Computed values

Compound	Space group	System	measured	Method	Remark	Result
Ca2Au2SbAs	P3m1	-	-	r2SCAN meta-GGA	-	energy above the hull (EAH) 22 meV/atom; cohesion energy 3.67 eV atom⁻¹; DOS at EF 0.06 per eV per atom; unrenormalized Sommerfeld coefficient γ0 0.90 mJ/(mol K²); mass density 7.77 g/cc; energy of formation including the spin-orbit interaction -0.943 eV atom⁻¹
Y4Rh7Ge6	Im-3m	-	-	r2SCAN meta-GGA	-	energy above the hull (EAH) 0.0 meV/atom; cohesion energy 5.58 eV atom⁻¹; DOS at EF 0.51 per eV per atom; unrenormalized Sommerfeld coefficient γ0 20.6 mJ/(mol K²); mass density 8.60 g/cc
magnesium sulfide (MgS)	Pmmn	-	MgS (Fm-3m): heat capacity 45.6 J/(mol K) (298 K), standard entropy 50.33 J/(mol K) (298.15 K); MgS (cubic, Fm-3m): linear thermal expansion coefficient 14.6 10⁻⁶/K	GGA-PBEsol	-	softest optical mode frequency at q = 0 (negative if unstable) 54.70 cm⁻¹; mean linear thermal expansivity at 300 K 2.745 ×10⁻⁶ K⁻¹; average Grüneisen parameter at 300 K 0.218; Cp at 300 K 43.96 J/(mol K); entropy S at T = 298.15 K 53.72 J/(mol K)
ZrNiGe	Pnma	(001) surface plane, 3.6 Å slab	-	PBEsol+DMFT	-	coefficient of the T-linear term in the electronic heat capacity 5.922 mJ/(mol K²)
KAg2Sb2	C2/m	-	-	r²SCAN+rVV10	-	energy above the hull (EAH) 0.0 meV/atom; cohesion energy 2.81 eV atom⁻¹; DOS at EF 0.29 per eV per atom; unrenormalized Sommerfeld coefficient γ0 3.40 mJ/(mol K²); mass density 6.29 g/cc; energy of formation including the spin-orbit interaction -0.239 eV atom⁻¹
Zr2FeSi2	C2/m	-	-	r2SCAN meta-GGA	-	energy above the hull (EAH) 12 meV/atom; cohesion energy 5.88 eV atom⁻¹; DOS at EF 0.45 per eV per atom; unrenormalized Sommerfeld coefficient γ0 5.30 mJ/(mol K²); mass density 6.00 g/cc
Ag2MnAuCl6	P1	-	-	r²SCAN+U+rVV10	-	energy above the hull (EAH) 75 meV/atom; DOS at EF 0.15 per eV per atom; unrenormalized Sommerfeld coefficient γ0 3.4 mJ/(mol K²); mass density 4.83 g/cc; energy of formation including the spin-orbit interaction -0.775 eV atom⁻¹
Hf5Fe4Ir	P4/mmm	-	-	r2SCAN meta-GGA	-	energy above the hull (EAH) 77 meV/atom; cohesion energy 6.08 eV atom⁻¹; DOS at EF 0.34 per eV per atom; unrenormalized Sommerfeld coefficient γ0 8.1 mJ/(mol K²); mass density 13.67 g/cc; energy of formation including the spin-orbit interaction -0.331 eV atom⁻¹
Hf2Te3	P-1	-	-	r²SCAN+rVV10	-	energy above the hull (EAH) 17 meV/atom; cohesion energy 5.08 eV atom⁻¹; DOS at EF 0.47 per eV per atom; unrenormalized Sommerfeld coefficient γ0 5.50 mJ/(mol K²); mass density 8.93 g/cc; energy of formation including the spin-orbit interaction -0.894 eV atom⁻¹
Sc2TiAs3	P-3m1	-	-	PBEsol+DMFT	-	coefficient of the T-linear term in the electronic heat capacity 7.554 mJ/(mol K²)
ScCo4Pd	F-43m	-	-	r2SCAN meta-GGA	-	energy above the hull (EAH) 90 meV/atom; cohesion energy 4.72 eV atom⁻¹; DOS at EF 0.92 per eV per atom; unrenormalized Sommerfeld coefficient γ0 12.96 mJ/(mol K²); mass density 8.23 g/cc
tantalum diselenide (TaSe2)	P6_3mc	-	TaSe2 (P63/mmc): Sommerfeld coefficient 4.5 mJ/(mol K²) (with the Fermi surface partly gapped by charge-density waves, from the heat capacity); TaSe2 (α): density 8.6 g/cm³	r²SCAN+rVV10	-	energy above the hull (EAH) 31 meV/atom; cohesion energy 5.49 eV atom⁻¹; DOS at EF 0.55 per eV per atom; unrenormalized Sommerfeld coefficient γ0 3.87 mJ/(mol K²); mass density 8.40 g/cc; energy of formation including the spin-orbit interaction -0.904 eV atom⁻¹
ScMoO4F	C2/m	-	-	r2SCAN meta-GGA	-	Cv (T = 50 K) 28.0 J/(mol K); Cv (T = 100 K) 63.7 J/(mol K); Cv (T = 200 K) 109.2 J/(mol K); Cv (T = 298 K) 132.3 J/(mol K); Cv (T = 600 K) 159.6 J/(mol K); Cv (T = 1000 K) 168.7 J/(mol K)
Fe2Co2Ge	R-3m	-	-	r2SCAN meta-GGA	-	energy above the hull (EAH) 54 meV/atom; cohesion energy 4.66 eV atom⁻¹; DOS at EF 0.44 per eV per atom; unrenormalized Sommerfeld coefficient γ0 5.15 mJ/(mol K²); mass density 8.63 g/cc
LaNi2Ga	P6_3/mmc	-	-	PBEsol+DMFT	-	coefficient of the T-linear term in the electronic heat capacity 8.752 mJ/(mol K²)
CrNb2Se6	P-1	-	-	r²SCAN+rVV10	-	energy above the hull (EAH) 39 meV/atom; cohesion energy 4.60 eV atom⁻¹; DOS at EF 0.17 per eV per atom; unrenormalized Sommerfeld coefficient γ0 3.69 mJ/(mol K²); mass density 5.78 g/cc
D019 WIr3	-	-	-	r2SCAN meta-GGA	-	Cv (T = 50 K) 26.8 J/(mol K); Cv (T = 100 K) 67.2 J/(mol K); Cv (T = 200 K) 90.0 J/(mol K); Cv (T = 298 K) 95.2 J/(mol K); Cv (T = 600 K) 98.8 J/(mol K); Cv (T = 1000 K) 99.2 J/(mol K)
a-Mo-Ni-P (18 at.% Ni and 14 at.% P, balance Mo)	-	-	-	r2SCAN meta-GGA	a learned potential made the glass	electronic density of states at the Fermi energy 0.73 per eV per atom; γ_bare 2.0 ×10⁻⁴ k_B/K per atom
NiFe3	Pmmm	-	-	PBEsol+DMFT	-	coefficient of the T-linear term in the electronic heat capacity 98.68 mJ/(mol K²)
BaPb6Sn2	P4/mmm	temperature: 300	-	PET-OMAD, anharmonic (SCPH), at 300 K, on a structure that the potential relaxed and DFT didn't	-	SCPH atomic volume at 300 K using a machine learning interatomic potential 32.66 Å^3/atom; S_vib (300 K, SCPH, MLIP) 536.4 J/(mol K)
Sr3Ga2O6	I4/mmm	-	-	r²SCAN, harmonic	-	ω_upper/ω_lower of the lowest phonon gap (r2SCAN, 1 if none) 1; ZPVE (r²SCAN) 54.0 meV/atom; r2SCAN vibrational entropy at 298 K 254 J/(mol K)
HfZr2Co2	P4/mbm	-	-	r2SCAN meta-GGA	-	energy above the hull (EAH) 161 meV/atom; cohesion energy 5.57 eV atom⁻¹; DOS at EF 1.11 per eV per atom; unrenormalized Sommerfeld coefficient γ0 13.00 mJ/(mol K²); mass density 9.08 g/cc; energy of formation including the spin-orbit interaction -0.136 eV atom⁻¹
W2NiAl3	R-3m	-	-	PBEsol+DMFT	-	coefficient of the T-linear term in the electronic heat capacity 6.450 mJ/(mol K²)
tetragonal zirconia (ZrO2)	-	under an applied pressure of 10 GPa	ZrO2 (baddeleyite, P21/c) at ambient pressure: standard entropy 50.36 J/(mol K) (298.15 K)	r2SCAN meta-GGA	-	entropy S at T = 298.15 K 49.59 J/(mol K)